Simulation summary

Formula, Symmetry, Case, Theory, Result, experiment
B2 ScCu, -, -, DFT-PBEsol, theoretical band-gap energy 0.00 eV, "band gap = 0 eV (CsCl type, a metal, no gap)"
monoclinic Co2PO5H, Cc, -, DFT-r2SCAN, min(E_non-FM) − E_FM -21 meV per magnetic atom, -
monoclinic BiKO2, C2/c, -, DFT-HSE06, theoretical min. direct gap 2.72 eV, -
L12 SnPt3, Pm-3m, -, DFT-r2SCAN, E_f -0.39 eV/atom, "formation enthalpy = -200 kJ/mol (at 298 K, by direct calorimetry)"
monoclinic La2PbS4, Cc, -, r2SCAN+rVV10, frequency of the lowest-lying optic mode at the zone centre 36 cm-1; highest Γ-point phonon frequency including LO–TO splitting 290 cm-1, -
antifluorite Na2Se, Fm-3m, at 1 GPa, DFT-PBE, conduction-band effective mass 0.24 m₀, -
AgAuO, Cmme, -, DFT-PBE, harmonic average of the effective mass of holes over crystal directions 0.284 m₀, -
B20 FeSi, -, at 8 GPa, DFT-PBEsol, "longitudinal sound velocity v_l (polycrystalline) 8.636 km s⁻¹; speed of sound (shear waves, polycrystal) 4.998 km s⁻¹; elastic Debye temperature θ_D 757.4 K", "FeSi (B20, P213) at ambient pressure: Debye temperature = 680 K (from elastic constants)"